{"formula": "SrScNiAs2", "sg": "I-4m2", "xc": "PBEsol", "electronic density of states near the Fermi level (within about 0.2 eV) [states/eV per atom]": 0.655, "GH [GPa]": 25.57, "polycrystalline Young's modulus (Hill) [GPa]": 67.38, "C11 [GPa]": 108.7, "C12 [GPa]": 51.11, "C13 [GPa]": 47.47}
{"formula": "TiRh2Al", "sg": "I4/mmm", "xc": "HSEsol+SOC", "electronic density of states near the Fermi level (within about 0.2 eV) [states/eV per atom]": 0.230, "avg. Fermi velocity vF [10⁵ m/s]": 7.129}
{"formula": "SrAuGe", "sg": "P-6m2", "xc": "HSE06", "electronic density of states near the Fermi level (within about 0.2 eV) [states/eV per atom]": 0.320, "avg. Fermi velocity vF [10⁵ m/s]": 8.010}
{"formula": "Ti5W3", "sg": "P4/mmm", "xc": "HSE06", "electronic density of states near the Fermi level (within about 0.2 eV) [states/eV per atom]": 0.793}
{"formula": "BaRh2Sn", "sg": "R-3m", "case": "under uniaxial strain of -1.5% in the [0001] direction", "xc": "PBEsol", "electronic density of states near the Fermi level (within about 0.2 eV) [states/eV per atom]": 0.694, "avg. Fermi velocity vF [10⁵ m/s]": 4.448, "strain energy per atom [meV per atom]": 1.418, "applied uniaxial stress (σ > 0 for tension) [GPa]": -1.238}
{"formula": "Cr3Al", "sg": "Fm-3m", "xc": "PBEsol", "remark": "doubtful", "electronic density of states near the Fermi level (within about 0.2 eV) [states/eV per atom]": 0.531, "avg. Fermi velocity vF [10⁵ m/s]": 1.819, "degree of spin polarisation around EF [%]": -18.02, "maximum site-projected spin moment [Bohr magnetons]": 1.909}
{"formula": "Ta5TiC3", "sg": "P3m1", "xc": "AM05", "electronic density of states near the Fermi level (within about 0.2 eV) [states/eV per atom]": 0.471}
{"formula": "RuCoAl2", "sg": "P4/mmm", "case": "fixed FeCoAl2 cell", "xc": "r²SCAN", "electronic density of states near the Fermi level (within about 0.2 eV) [states/eV per atom]": 0.494, "avg. Fermi velocity vF [10⁵ m/s]": 4.904, "maximum site-projected spin moment [Bohr magnetons]": 0.001}
{"formula": "LiBaN", "sg": "P42/mmc", "xc": "PBEsol", "electronic density of states near the Fermi level (within about 0.2 eV) [states/eV per atom]": 0.100, "GH [GPa]": 18.53, "polycrystalline Young's modulus (Hill) [GPa]": 49.25, "C11 [GPa]": 84.39, "C12 [GPa]": 20.76, "C13 [GPa]": 31.99}
{"formula": "RuAl5", "sg": "Pmmm", "xc": "vdW-DF-cx", "electronic density of states near the Fermi level (within about 0.2 eV) [states/eV per atom]": 0.396}
{"formula": "MnPtPd2", "sg": "P4/mmm", "case": "fixed MnPtNi2 cell", "xc": "PBEsol", "electronic density of states near the Fermi level (within about 0.2 eV) [states/eV per atom]": 0.910, "avg. Fermi velocity vF [10⁵ m/s]": 3.507, "degree of spin polarisation around EF [%]": 38.22, "maximum site-projected spin moment [Bohr magnetons]": 3.340, "magnetocrystalline anisotropy energy E_MCA (positive favors an easy axis) [meV per atom]": 0.064, "volumetric magnetocrystalline anisotropy Kmc (positive for easy axis, negative for easy plane) [MJ/m³]": 0.843}
{"formula": "Mo2GeSe6", "sg": "C2/m", "xc": "TASK", "electronic density of states near the Fermi level (within about 0.2 eV) [states/eV per atom]": 0.232}
{"formula": "NbCr6Mo", "sg": "P4/mmm", "case": "under +3.38% shear between [100] and [001]", "xc": "vdW-DF3-opt1", "electronic density of states near the Fermi level (within about 0.2 eV) [states/eV per atom]": 0.566}
{"formula": "Pd2NiAu3Sn6(1 0 0) slab", "sg": "C2/m", "case": "10.8 Å slab", "xc": "r²SCAN", "electronic density of states near the Fermi level (within about 0.2 eV) [states/eV per atom]": 0.482}
{"formula": "MgYAu4Zn2", "sg": "R-3m", "xc": "PBEsol", "electronic density of states near the Fermi level (within about 0.2 eV) [states/eV per atom]": 0.374}
{"formula": "CV2", "case": "(110) surface slab, t ≈ 7 Å, outermost V atoms replaced with Mo", "xc": "HSE06", "electronic density of states near the Fermi level (within about 0.2 eV) [states/eV per atom]": 0.675}
{"formula": "YCu4", "sg": "I4/mmm", "xc": "LDA", "electronic density of states near the Fermi level (within about 0.2 eV) [states/eV per atom]": 0.440}
{"formula": "Ta3B2", "sg": "P4/mbm", "case": "(110)-plane biaxial strain: -4.5%, cell clamped out of plane", "xc": "SG4", "electronic density of states near the Fermi level (within about 0.2 eV) [states/eV per atom]": 0.252, "strain energy per atom [meV per atom]": 117.2, "average in-plane stress (tensile positive) [GPa]": -37.29}
{"formula": "MgNi5", "sg": "Cmmm", "xc": "optB88-vdW", "electronic density of states near the Fermi level (within about 0.2 eV) [states/eV per atom]": 1.259, "degree of spin polarisation around EF [%]": -60.53, "maximum site-projected spin moment [Bohr magnetons]": 0.423}
{"formula": "La2NiCu", "sg": "Amm2", "xc": "SCAN+rVV10", "electronic density of states near the Fermi level (within about 0.2 eV) [states/eV per atom]": 0.896, "avg. Fermi velocity vF [10⁵ m/s]": 3.433}
{"formula": "Lu5Se4O", "sg": "I4/mmm", "xc": "r²SCAN", "electronic density of states near the Fermi level (within about 0.2 eV) [states/eV per atom]": 0.392}
{"formula": "Zr2V3Ir(10-10) slab", "sg": "P63/mmc", "case": "4.4 Å slab", "xc": "r2SCAN+SOC", "electronic density of states near the Fermi level (within about 0.2 eV) [states/eV per atom]": 1.296}
{"formula": "AlB2-type CrB2", "sg": "P6/mmm", "xc": "HSE06", "electronic density of states near the Fermi level (within about 0.2 eV) [states/eV per atom]": 0.173, "degree of spin polarisation around EF [%]": 6.39, "GH [GPa]": 213.5, "polycrystalline Young's modulus (Hill) [GPa]": 489.6, "C11 [GPa]": 644.8, "C12 [GPa]": 97.55, "measured": "shear modulus 175 GPa (single crystal, 300 K, rectangular parallelepiped resonance), Young's modulus 540 GPa, C11 583.7 GPa (single crystal, 300 K, rectangular parallelepiped resonance), C12 117.3 GPa (single crystal, 300 K, rectangular parallelepiped resonance)"}
{"formula": "PtTi2Se2Te4", "sg": "P-6m2", "case": "fixed PtMo2Se2Te4 cell", "xc": "vdW-DF", "electronic density of states near the Fermi level (within about 0.2 eV) [states/eV per atom]": 0.678}
{"formula": "Ba2Rh", "sg": "P-3m1", "xc": "LDA", "electronic density of states near the Fermi level (within about 0.2 eV) [states/eV per atom]": 0.662, "avg. Fermi velocity vF [10⁵ m/s]": 4.612}
{"formula": "Ta3Mo5", "sg": "R32", "xc": "LAK", "electronic density of states near the Fermi level (within about 0.2 eV) [states/eV per atom]": 0.768}
{"formula": "Zr3RhCo2Ga3", "case": "(10-10) film, about 12 Å thick (on the ordered crystal's own axes)", "xc": "r²SCAN", "electronic density of states near the Fermi level (within about 0.2 eV) [states/eV per atom]": 0.683}
{"formula": "Si5C", "sg": "Imm2", "case": "under 3 GPa pressure", "xc": "PBEsol", "electronic density of states near the Fermi level (within about 0.2 eV) [states/eV per atom]": 0.090, "polarization-averaged intraband plasma energy [eV]": 1.881, "orientationally averaged ρλ figure of merit [10⁻¹⁶ Ω m²]": 70.48}
{"formula": "Pt4Ni5(1 0 0) slab", "sg": "I4/mmm", "case": "3.9 Å slab", "xc": "HSE06", "remark": "doubtful: the cells may be in different spin or electronic states, so their differences needn't come from the stated change", "electronic density of states near the Fermi level (within about 0.2 eV) [states/eV per atom]": 0.300, "degree of spin polarisation around EF [%]": -13.83, "maximum site-projected spin moment [Bohr magnetons]": 1.297}
{"formula": "LaAuZn2Ge", "sg": "Imm2", "xc": "r2SCAN-L", "electronic density of states near the Fermi level (within about 0.2 eV) [states/eV per atom]": 0.351}
{"formula": "Ta2V5", "sg": "I4/mmm", "xc": "rMS-RPBEl", "electronic density of states near the Fermi level (within about 0.2 eV) [states/eV per atom]": 1.554}
{"formula": "MnVSe3", "sg": "P21/m", "case": "+2.25% biaxial strain in the (001) plane", "xc": "TM", "electronic density of states near the Fermi level (within about 0.2 eV) [states/eV per atom]": 0.388, "maximum site-projected spin moment [Bohr magnetons]": 3.553}